Q: What does DFT (r2SCAN) give for gamma-TeO2 (P2_12_12_1, #19)?
A: The ω_max(Γ) without LO-TO splitting is 812 cm-1, the position of the strongest Raman peak between 120 and 400 cm⁻¹ is 183 cm-1, the Raman scattering efficiency of the strongest peak in the 120–400 cm⁻¹ range is 322.7 10⁻⁹ per cm and steradian, the integrated intensity of the strongest Raman peak between 120 and 400 cm⁻¹ relative to the whole spectrum is 12 % and the combined scattering efficiency of all Raman peaks from 120 to 400 cm⁻¹ (longitudinal optical phonons omitted) is 700.0 10⁻⁹ per cm and steradian.
Experiment gives TeO2 (P41212) a highest zone-centre phonon of 786 cm⁻¹ (at 85 K, by Raman scattering, on a single crystal).